## anti-ThCr2Si2-type Er₂BiO₂
r2SCAN meta-GGA results
nearest-neighbour Er–O distance: 2.20 angstrom
nearest-neighbour Er–Bi distance: 3.52 angstrom

## dysprosium manganite (space group No. 185)
r2SCAN+U results
remark: 4f levels left out; 4f moments left out
∂Eg/∂p: 11.0 meV/GPa
theoretical volumetric deformation potential of the energy gap: -1.82 eV
theoretical logarithmic volume derivative of the minimum direct bandgap: -1.82 eV
volume dependence of the magnetic moment, ∂ln m/∂ln V: 0.30
bulk modulus −V(∂P/∂V): 166 GPa
lab value: DyMnO3 (orthorhombic perovskite, Pnma): bulk modulus = 170 GPa (300 K, synchrotron powder XRD in diamond anvil cell)

## rubidium tin phosphide RbSnP (space group No. 156)
DFT (PBEsol) results
cell volume per atom: 30.7 Å³/atom

## intermetallic FeRh₂Pt₉ (space group No. 123)
r2SCAN meta-GGA results
cell volume per atom: 14.8 Å³/atom

## LaRhO3 (space group Pnma)
HSE06 hybrid DFT results
theoretical lowest direct bandgap: 2.15 eV
lab value: band gap = 1.6 eV

## SnPtS₃Se (space group No. 8), two-dimensional (2D) nanosheet, 1 ML
DFT-LDA results
remark: doubtful
conduction band minimum below the vacuum level: 4.97 eV

## SrZrO3 (space group Pnma), +2.25% shear strain between [010] and [100]
DFT (PBEsol) results
lowest zone-center optical phonon frequency (negative if imaginary): 93.68 cm^-1
orientationally averaged electronic relative permittivity εr,∞: 4.669
static refractive index n(0) averaged over directions: 2.161

## MoP (space group P-6m2), (0001) surface, ending in P over Mo
r2SCAN meta-GGA results
E_vac − EF: 5.69 eV

## monoclinic Bi₂O₃(010) grown on cubic MgS(100)
r2SCAN+rVV10 with HSE06 band edges results
VBO (Bi₂O₃ relative to MgS): -0.794 eV
CBO (Bi₂O₃ relative to MgS): -1.57 eV

## mercury(II) molybdate (space group No. 15)
r2SCAN meta-GGA results
frequency of the strongest Raman-active phonon: 932 cm^-1
percentage of the total Raman spectral area in the strongest line: 25
Raman scattering efficiency of the most intense mode: 930 ×10⁻⁹ per cm per sr
total Raman efficiency S_tot: 3800 ×10⁻⁹ per cm per sr
directionally averaged high-frequency permittivity: 4.95

## silver bismuth cadmium oxide Ag₃BiCd₂O₆ (space group No. 12), antisite Ag on the Cd sublattice
r2SCAN with HSE06 band edges results
zero-phonon energy for hole capture at a centre of charge 0: 0.59 eV
Franck-Condon shift dFC for capture of a hole by a center of charge 0: 0.22 eV
avg. phonon energy (h⁺ capture at q = 0): 31 meV
classical hole capture barrier from the configuration coordinate diagram (initial charge 0): 0.15 eV
luminescence band maximum for radiative capture of a hole by the defect with charge 0: 0.37 eV
free-to-bound emission linewidth at room temperature (hole capture in charge state 0): 0.27 eV

## MgAl₃NOF₁₂ (space group No. 8)
HSE06+D3 results
cell volume per atom: 13.1 Å³/atom

## zinc aluminum tin arsenide ZnAl₂SnAs₄ (space group No. 121)
DFT (PBEsol) results
formation energy: -0.29 eV atom⁻¹

## YAu₂(SO₄)₄ (space group No. 12)
r2SCAN and HSE06 results
εs: 7.7

## yttrium iridium boride YIr₃B₂ (space group No. 191)
r2SCAN meta-GGA results
mean atoms-in-molecules (AIM) charge on Y: 1.81 e
mean atoms-in-molecules (AIM) charge on Ir: -0.63 e
mean atoms-in-molecules (AIM) charge on B: 0.04 e

## sillenite-type bismuth silicon oxide, Ni on the Bi site, growth conditions most conducive to defect formation
r2SCAN with HSE06 band edges results
defect formation energy E^f for a mid-gap Fermi level: 1.33 eV

## intermetallic CaMg₂Ni (space group No. 63)
r2SCAN meta-GGA results
bulk modulus B: 44 GPa

## magnesium tantalum oxide Mg₂TaO₃ (space group No. 12)
r2SCAN meta-GGA results
near-Fermi-level density of states (DOS, window half-width ≈ 0.4 eV): 0.296 states/eV per atom
largest normal-mode wavenumber at the simulation cell's Brillouin-zone center: 560.0 cm^-1

## zinc manganese tantalum oxide Zn₂MnTa₂O₈ (space group No. 15)
r2SCAN+U results
energy above hull (E_hull): 8 meV atom⁻¹
ρ: 7.48 g/cc
energy of formation including the spin-orbit interaction: -2.594 eV atom⁻¹

## Pb2CdS2Se (space group P3m1)
PET-MAD-S 1.6 (machine-learned potential) results
bulk modulus B: 60 GPa

## ZIS (space group No. 186)
r2SCAN+rVV10 results
vacuum level shift ΔE_vac across the layer: 2.68 eV
monolayer thickness t (top to bottom atomic plane): 9.44 angstrom
strain ε of the layer when freed from the bulk: 0.0 %
interlayer distance in the bulk crystal: 12.23 angstrom
min. interlayer contact length: 3.38 angstrom

## RhPSe (space group No. 198)
r2SCAN meta-GGA results
average vibrational frequency of the rhodium atoms: 204 cm^-1
average vibrational frequency of the phosphorus atoms: 348 cm^-1
average vibrational frequency of the selenium atoms: 207 cm^-1

## HfSe2 on ZrSeS
r2SCAN+rVV10 with HSE06 band edges results
remark: this method failed a lab check: barrier for holes
VBO (ZrSeS relative to HfSe₂): -0.357 eV

## germania(100) slab (space group No. 12), film thickness 13.7 Å
DFT-LDA results
conduction band minimum below the vacuum level: 6.23 eV